Simulation summary

Crystal, Symmetry, Case, Functional, Remark, Computed electronic band gap [eV], experiment
Pd5Mg4Na, P4/mmm, -, r2SCAN, -, 0.00, -
IrRh9V2, P4/mmm, -, HSE06, -, 0.00, -
Yb2BaLi4As4, Immm, -, HSE06, -, 0.00, -
RuSrGe3, I4mm, -, r2SCAN, -, 0.00, -
ZnRuBaH6, P312, -, r2SCAN, -, 1.17, -
SnAu4Ba, Cmcm, -, r2SCAN, -, 0.00, -
Ir2CaP2, P3221, -, HSE06, -, 0.72, -
ZrBa2SeS3, Immm, -, r2SCAN+rVV10, -, 0.82, -
IrRuMoSi3, Pmm2, -, r2SCAN, -, 0.00, -
SnCuYS3, P21/m, -, HLE17, -, 1.97, -
InAgS2, Pmn21, -, r2SCAN, -, 0.00, "InAgS2 (chalcopyrite, I-42d): band gap = 1.87 eV (300 K)"
Ti4PN2S, P-6m2, -, HSE06, -, 0.00, -
NbHfONS2, P21, -, DD-r2SCANH with spin-orbit coupling, -, 2.37, -
Zn15Hg8Mg8CaSe32, P-4, -, HSEsol, -, 1.93, -
MoCr2Te6, C2/m, -, rVV10, doubtful, 0.00, -
AmLa3Li2Sb2O12, P1, -, r2SCAN, -, 0.73, -
In5As3S3, Pmm2, -, GW (G0W0 from r2SCAN), -, 1.16, -
ordered ZrGe0.5Si0.5, Amm2, -, HSE06, -, 0.00, -
ReO3, P6/mmm, "(10-10) slab, 6.2 Å film", HSE12s+SOC, -, 0.00, "bulk ReO3 (Pm-3m): band gap = 0 eV (a metal, no gap)"
Ge8Se7S, P-1, -, GW (G0W0 from r2SCAN), -, 1.60, -
Cu3Au-type Pt3Ti, -, -, r2SCAN, -, 0.00, -
ScAg5Zn2, Amm2, -, r2SCAN, -, 0.00, -
Fe3GaCd2, P4/mmm, -, PBEsol+DMFT, -, 0.00, -
Al2RuTi, F-43m, +0.75% biaxial strain in the (111) plane, QSGW, -, 0.74, -